hexagonal Ni2Nd2GeSi in P-6m2 by GGA-PBEsol → spin polarisation of the electronic states near the Fermi level 41.81 %, maximum site-projected spin moment 3.140 μ_B
trigonal Sc2Te3 in P-31c, hole transport by HSE06 with spin–orbit coupling → Seebeck coefficient at 300 K and a carrier concentration of 1e+18 cm⁻³ 348 uV/K, Seebeck coefficient at 300 K and a carrier concentration of 1e+19 cm⁻³ 168 uV/K, Seebeck coefficient at 300 K and a carrier concentration of 1e+20 cm⁻³ 54 uV/K
CuAl4 in R-3m by BEEF-vdW → volume 15.4 Å^3/atom
Ta5Si in R-3m by SevenNet-0 (machine-learned potential) → formation enthalpy -0.10 eV/atom [lab value: Ta5Si (phase not stated): formation enthalpy = -135 kJ/mol (298 K)]
monoclinic RuFeTe4 in P2/m by r²SCAN shifted to the HSE06 gap → computed absorption onset relative to the band gap 0.51 eV, threshold energy for direct absorption of 10 per micrometer 1.75 eV, α_dir(589 nm) 24 per μm, ideal PCE at 0.5 μm absorber thickness (direct transitions only) 18.2 %
orthorhombic Ir2Ba5O10(110) surface in C2221, terminated by half a plane of Ba4O2, with O beneath by r²SCAN → μ_loc (topmost Ir atoms) 0.64 μ_B
hexagonal Mo2Sc3Si3 in P63/mcm by r²SCAN → volume 16.8 Å^3/atom
tetragonal Sn4PdRh3La2 in P-4m2 by r²SCAN → mass per unit volume 8.77 g/cm^3
monoclinic Ag2NiLa8 in C2/m by r²SCAN → hyperbolic spectral bandwidth Δ(ħω) 0.00 eV, absorptive part ε_2 of the interband dielectric function averaged from 800 to 2500 nm 56
tetragonal LaOF in P4/nmm, Hf substitutional on La by HSE → (+1/0) level relative to the valence band maximum 4.76 eV, (+1/0) level's depth below the conduction band minimum 1.60 eV, (0/-1) level relative to the valence band maximum 4.93 eV, (0/-1) level's depth below the conduction band minimum 1.43 eV
MnScGaS4 in Pnma by r²SCAN → modulus of elasticity in shear 34.7 GPa, tensile modulus 89.7 GPa, lateral contraction ratio ν 0.29, mass per unit volume 3.43 g/cm^3, bulk modulus 70.7 GPa, Ranganathan–Ostoja-Starzewski anisotropy index 0.10
hexagonal SnCoHf in P-62c by LDA (VWN) → density of states within about 0.4 eV of the Fermi energy 0.463 states/eV per atom
C1b SnPtMn by GGA-PBE → volume 20.0 Å^3/atom [lab value: volume = 20.48 Å³/atom (diffraction)]
monoclinic Ru2La4Ca in P21/m by r²SCAN → local magnetic moment on Ca 0.03 μ_B
rhombohedral Y6SeO12 in R-3, La substitutional on Y, equilibrated with the crystal's decomposition phases by r²SCAN with HSE06 band edges (remark: further charges may be stable) → formation energy in the 0 charge state with the Fermi level at the valence band maximum 0.84 eV, formation energy in the -1 charge state with the Fermi level at the valence band maximum 3.88 eV, formation energy in the -2 charge state with the Fermi level at the valence band maximum 6.21 eV, formation energy in the -3 charge state with the Fermi level at the valence band maximum 9.18 eV, formation energy in the -4 charge state with the Fermi level at the valence band maximum 11.58 eV
monoclinic AlGa4As3N2 in C2, under 12 GPa by HISS → lowest Γ-point phonon frequency excluding acoustic modes (imaginary reported as negative) 116.1 cm-1
β1-AlCu3 in Fm-3m, -0.75% [111] uniaxial strain by HSE → volume 12.5 Å^3/atom
rhombohedral HgCs4P2(11-20) surface in R-3m, film 12.2 angstroms in thickness by GGA-PBEsol → computed smallest direct gap 0.637 eV
hexagonal AuAgK2Se2 in P-6m2 by HSE → G_H 15.09 GPa, polycrystalline Young's modulus (Hill) 39.11 GPa, C11 80.79 GPa, C12 49.88 GPa, C13 11.04 GPa, C33 32.59 GPa
monoclinic Y5Se7 in C2/m by r²SCAN+rVV10 → DOS at the Fermi level 0.13 per eV per atom
α-SrCN2, O substitutional on N, multiplicity 4, Wyckoff letter c, fractional position 0.42, 0.25, 0.32 by r²SCAN with HSE06 band edges → zero-phonon transition energy for hole capture by the q = 0 defect 3.10 eV, classical hole capture barrier from the configuration coordinate diagram (initial charge 0) 0.06 eV
hexagonal Al3BC3 in P63cm, C self-interstitial by r²SCAN with HSE06 band edges → PL band width W(300 K) for electron capture by the -1 state 0.51 eV
trigonal PuYRbCl6 in P-31c by r²SCAN+rVV10 → energy offset ΔE to the next same-spin valence band 0.00 eV
orthorhombic Mg3CaO4 in Cmmm by r²SCAN → ΔE(VB1–VB2) 0.01 eV
tetragonal NiCu2O4 in I41/a by r²SCAN+U → hole effective mass m_h* in the (001) plane 5.1 m_0, hole effective mass along [001] 31 m_0
triclinic CaFe2P4O14(112) surface in P-1, O-terminated, with O and O beneath, from the bulk band edges by HSE → surface EA 6.22 eV
tetragonal Bi4Pt3RhBa2 in P-4m2 by r²SCAN+rVV10 → Re ε_r at 633 nm wavelength -0.65, dielectric loss factor ε″ at 633 nm wavelength 13
rhombohedral Sr4Te3 in R-3m, +1% [11-20] uniaxial strain by GGA-PBEsol → lowest Γ-point phonon frequency excluding acoustic modes (imaginary reported as negative) 38.18 cm-1
trigonal GeRu2O6 in P-31m by GAM → lowest Γ-point phonon frequency excluding acoustic modes (imaginary reported as negative) 153.9 cm-1
tetragonal ZnAu2Y2BaSb4 in I-42d by r²SCAN → formation enthalpy -0.82 eV/atom
cubic Mn13Y10C18 in I-43m by r²SCAN → volume dependence of the magnetic moment, ∂ln m/∂ln V 2.47, bulk modulus 140 GPa
trigonal HfIn2F6 in P-3m1 by r²SCAN+rVV10 and r²SCAN → position of the strongest infrared absorption band 444 cm-1, I_IR of the strongest band 2457 km/mol, sum of IR intensities 4406 km/mol, max. polar LO freq. 601 cm-1